Simulation summary

B1 RbBr / PBE+SOC / CBM effective mass 0.37 m_0
NaPdPSe4 (space group I4/mcm), -0.5% biaxial strain in the (100) plane / DFT (PBEsol) / harmonic mean of the directional hole effective masses 1.039 m_0 / energy difference ΔE with respect to the unstrained lattice 0.333 meV/atom / mean in-plane normal stress in the tension-positive convention -0.329 GPa
La2NiMnO6 (space group I4/m, No. 87) / r2SCAN+U / minimum VB1–VB2 splitting over states near the VBM 0.01 eV / hole effective mass in the lightest direction 0.49 m_0 / hole effective mass in the heaviest direction 1.32 m_0 / VB1–VB2 splitting at the VBM 0.08 eV
Ca2CuH6 (space group I4/mmm, No. 139) / r2SCAN meta-GGA / ω_max(Γ) without LO-TO splitting 1558 cm^-1 / lowest optical phonon frequency 135 cm^-1 / frequency of H vibrating in phase with its periodic images 987 cm^-1
MgIrAl (space group F-43m, No. 216) / a learned potential, quasi-harmonic to first order, on a structure that the potential relaxed and DFT didn't / α_c (300 K, MLIP) 8.6 10⁻⁶/K
InAl2SbAs2 (space group I-4m2) / DFT-LDA / computed E_gap 0.64 eV
Y5AlGe2 (space group Ama2) / r2SCAN meta-GGA / total magnetic moment per atom 0.00 μB per atom
Ca2Pd (space group Pnma, No. 62) / r2SCAN meta-GGA / enthalpy of formation -0.51 eV/atom
VNbCO (space group P3m1, No. 156) / DFT (PBEsol) / D_calc 7.236 g/cm3 / mean distance to the closest neighbouring atom 2.106 angstrom / lattice parameter along the a axis 2.899 angstrom / cell length c 5.417 angstrom / ⟨d⟩ from the O site to its 7 NNs 2.262 angstrom
γ-GeSi2N4 / HSE06 hybrid DFT / total magnetic moment per atom 0.00 μB per atom
Lu2OsIr (space group Fm-3m, No. 225) / r2SCAN meta-GGA / total magnetic moment per atom 0.00 μB per atom
2H-YCuO2 (space group P63/mmc), temperature: 300, grain: 20 / Boltzmann equation in r2SCAN / orientation-averaged phonon thermal conductivity at 300 K from r²SCAN Boltzmann transport calculations 21.74 W/(m·K) / 300 K lattice thermal conductivity (LTC) in the lowest-κ direction from r2SCAN Boltzmann transport calculations 19.45 W/(m·K) / highest-to-lowest directional ratio of lattice thermal conductivity κ_l at 300 K obtained by solving the BTE with r2SCAN force constants 1.35 / mean relative spectral width of the phonon modes at 300 K from Boltzmann transport theory at the r²SCAN level 1.7 % / fractional contribution of intermode tunnelling to κ_ph at T = 300 K from the phonon Boltzmann equation in r2SCAN 1 % / r2SCAN lattice thermal conductivity at 300 K for a grain size of 20 nm 4.9 W/(m·K)
NaPN2 (space group R-3m, No. 166) / r2SCAN meta-GGA / volume 8.9 Å3/atom [observed: NaPN2 (I-42d): volume = 10.78 Å³/atom (diffraction)]
β-cristobalite SiO2 (space group I-42d, No. 122), under 4 GPa / PET-OMat-S (machine-learned potential) / mean phonon thermal conductivity κ_ph at a temperature of 300 K 27.05 W/(m·K) / lattice contribution to the thermal conductivity normal to the c axis at 300 K 28.58 W/(m·K) / κ_L along the c axis at 300 K 23.97 W/(m·K) / isotropic average of the lattice thermal conductivity tensor at 300 K in the absence of isotopic disorder 27.14 W/(m·K) [observed: SiO2 (amorphous, vitreous silica) at ambient pressure: thermal conductivity = 1.4 W/(m K) (298 K); SiO2 (quartz, P3121) at ambient pressure: thermal conductivity = 5.96 W/(m K) (in the basal plane, 323 K); SiO2 (α-quartz, P3121) at ambient pressure: thermal conductivity = 8.8 W/(m K) (single crystal, along c, 350 K)]
CuCd (space group P4/mmm), on the lattice of PdCd / r2SCAN meta-GGA (remark: doubtful) / mean Fermi velocity ⟨v_F⟩ 14.28 10⁵ m/s
La5PbBi2 (space group Ama2, No. 40) / r2SCAN meta-GGA / D_calc 7.82 g/cm3 / formation energy with respect to competing phases 11 meV/atom / cohesion energy 4.30 eV/atom / density of states at the Fermi level 0.61 per eV per atom
Ni3GeBiS2 (space group C2/m) / r2SCAN+rVV10 / D_calc 7.41 g/cm3 / formation energy with respect to competing phases 68 meV/atom / cohesion energy 4.23 eV/atom / density of states at the Fermi level 0.37 per eV per atom
KTlSe (space group Pnma, No. 62) / r2SCAN meta-GGA / volume 32.5 Å3/atom
wurtzite GaN (space group P63mc, No. 186), -2.25% (0001) biaxial strain / r2SCAN meta-GGA / computed E_gap 2.59 eV [observed: unstrained GaN (P63mc): band gap = 3.42 eV (direct)]
B2O3 (space group P212121, No. 19) / r2SCAN meta-GGA / D_calc 2.09 g/cm3 / formation energy with respect to competing phases 71 meV/atom / cohesion energy 6.65 eV/atom [observed: B2O3 (amorphous): density = 1.844 g/cm³ (291 to 298 K); B2O3 (phase not stated): cohesive energy = 3145.7 kJ/mol (298 K, standard enthalpy of atomisation)]
CaPbTeO6 (space group P312) / r2SCAN meta-GGA / D_calc 6.19 g/cm3 / cohesion energy 4.32 eV/atom
Heusler HoCu2In, compare: mixture / BEEF-vdW against the same mixture / reaction energy for formation from competing phases with the BEEF-vdW functional 2 meV/atom
Cu2WS2Se2 (space group Fmm2, No. 42), under 6 GPa / PBE+D3(BJ) / computed E_gap 0.47 eV
Cs2CeF6 (space group P-3m1, No. 164) / r2SCAN meta-GGA / D_calc 4.62 g/cm3 / formation energy with respect to competing phases -2 meV/atom / cohesion energy 4.79 eV/atom
B2 CoAl / MACE-MPA-0 (machine-learned potential) / volume 11.6 Å3/atom
β-HgS (space group F-43m, No. 216) / DFT (PBE) / volume 27.1 Å3/atom [observed: volume = 25.05 Å³/atom (diffraction)]
B3 AlAs, uniaxial [001] strain of -0.8% / DFT (PBEsol) / wavenumber of the lowest-lying optical phonon at the Brillouin zone centre (negative if imaginary) 353.7 cm^-1 / mean phonon thermal conductivity κ_ph at a temperature of 300 K 73.77 W/(m·K) / lattice contribution to the thermal conductivity normal to the c axis at 300 K 74.25 W/(m·K) / κ_L along the c axis at 300 K 72.80 W/(m·K) / isotropic average of the lattice thermal conductivity tensor at 300 K in the absence of isotopic disorder 73.77 W/(m·K) [observed: unstrained AlAs (F-43m): thermal conductivity = 0.8 W/(cm K), or 80 W/(m K) (300 K), thermal conductivity = 0.9 W/(cm K) (300 K, lattice part); unstrained AlAs (sphalerite, F-43m): thermal conductivity = 84 W/(m K) (300 K)]
ScOsSi (space group P-62m, No. 189) / DFT (PBEsol) / D_calc 9.69 g/cm3 / density of states at the Fermi level 0.26 per eV per atom
MnCrO2(OH)2 (space group Fdd2, No. 43) / r2SCAN+U / total magnetic moment per atom 0.12 μB per atom
BiIn2 (space group Fm-3m, No. 225), lattice parameters set to AuIn2 values / WC / mean Fermi velocity ⟨v_F⟩ 7.923 10⁵ m/s
UO2(SeO4) (space group P21/c, No. 14) / HSE06+D3 / volume 15.1 Å3/atom [observed: volume = 15.43 Å³/atom (diffraction)]
BaRuP (space group P4/nmm, No. 129) / phonons alone in r2SCAN, at 300 K / electronic mean free path ℓ at T = 300 K calculated with r²SCAN 7.7 nm